Simulation summary

According to PET-OMAD-S (machine-learned potential), the aluminum nitride AlN (at 15 GPa) has a minimum optical phonon frequency ω_min at the Γ point (imaginary modes negative) of 217.6 1/cm, a direction-averaged CLTE at room temperature of 1.347 ppm/°C, a linear thermal expansivity normal to the c-axis at room temperature of 2.222 ppm/°C, a linear thermal expansion coefficient parallel to the c axis at room temperature of -0.405 ppm/°C, a Gruneisen gamma at room temperature of 0.419 and a C_p at room temperature of 28.84 J/(mol K). When AlN (P63mc) at ambient pressure is measured, the linear thermal expansion coefficient is 4.8 10⁻⁶/K (ceramic). When AlN (hexagonal, P63mc) at ambient pressure is measured, the linear thermal expansion coefficient is 5.27 10⁻⁶/K (in the basal plane, 293 to 1073 K) and the linear thermal expansion coefficient is 4.15 10⁻⁶/K (along c). When AlN (wurtzite, P63mc) at ambient pressure is measured, the heat capacity is 30.1 J/(mol K) (298 K).

According to PET-OMAD-S (machine-learned potential), AlB2-type TiB2 in P6/mmm (at 5 GPa) has a minimum optical phonon frequency ω_min at the Γ point (imaginary modes negative) of 515.9 1/cm, a direction-averaged CLTE at room temperature of 5.299 ppm/°C, a linear thermal expansivity normal to the c-axis at room temperature of 2.131 ppm/°C, a linear thermal expansion coefficient parallel to the c axis at room temperature of 11.63 ppm/°C, a Gruneisen gamma at room temperature of 1.420 and a C_p at room temperature of 43.44 J/(mol K). Measurements on TiB2 (P6/mmm) at ambient pressure find a linear thermal expansion coefficient of 8 10⁻⁶/K, a linear thermal expansion coefficient of 6.63 10⁻⁶/K (polycrystal, in the basal plane, 298 to 1023 K, high-temperature X-ray diffraction) and a heat capacity of 10.57 cal/(mol K) (293 K). Measurements on TiB2 (hexagonal, P6/mmm) at ambient pressure find a linear thermal expansion coefficient of 8.6 10⁻⁶/K (along c, 298 to 1273 K).

At the DFT-PBEsol level, NaHF2 in R-3m (at 2 GPa) shows a minimum optical phonon frequency ω_min at the Γ point (imaginary modes negative) of 167.4 1/cm, a direction-averaged CLTE at room temperature of 19.93 ppm/°C, a linear thermal expansivity normal to the c-axis at room temperature of 30.76 ppm/°C, a Gruneisen gamma at room temperature of 0.968, a C_p at room temperature of 68.72 J/(mol K) and a S_298.15 of 83.44 J/(mol K). In the lab, NaHF2 (R-3m) at ambient pressure shows a heat capacity of 75 J/(mol K) (298 K) and a standard entropy of 90.9 J/(mol K) (298 K).

At the DFT-PBEsol level, the zirconium titanium carbide ZrTi2C3 in Immm, No. 71 shows a minimum optical phonon frequency ω_min at the Γ point (imaginary modes negative) of 248.8 1/cm, a direction-averaged CLTE at room temperature of 5.856 ppm/°C, a Gruneisen gamma at room temperature of 1.605, a C_p at room temperature of 108.84 J/(mol K) and a S_298.15 of 86.64 J/(mol K).

At the DFT-PBEsol level, γ-CuTi shows a minimum optical phonon frequency ω_min at the Γ point (imaginary modes negative) of 182.4 1/cm, a direction-averaged CLTE at room temperature of 10.08 ppm/°C, a Gruneisen gamma at room temperature of 1.562, a C_p at room temperature of 47.62 J/(mol K) and a S_298.15 of 59.40 J/(mol K).

According to DFT-PBEsol, B20 AlPt in P213, No. 198 (at 2.5 GPa) has a minimum optical phonon frequency ω_min at the Γ point (imaginary modes negative) of 102.5 1/cm, a direction-averaged CLTE at room temperature of 8.631 ppm/°C, a Gruneisen gamma at room temperature of 2.109, a C_p at room temperature of 46.14 J/(mol K) and a S_298.15 of 60.76 J/(mol K).

At the DFT-PBEsol level, BaSb2O6 in P-31m shows a minimum optical phonon frequency ω_min at the Γ point (imaginary modes negative) of 90.91 1/cm, a direction-averaged CLTE at room temperature of 5.013 ppm/°C, a Gruneisen gamma at room temperature of 0.648, a C_p at room temperature of 170.64 J/(mol K) and a S_298.15 of 191.52 J/(mol K).

At the DFT-PBEsol level, TaW2 in I4/mmm shows a minimum optical phonon frequency ω_min at the Γ point (imaginary modes negative) of 162.5 1/cm, a direction-averaged CLTE at room temperature of 4.718 ppm/°C, a Gruneisen gamma at room temperature of 1.647, a C_p at room temperature of 72.39 J/(mol K) and a S_298.15 of 99.03 J/(mol K).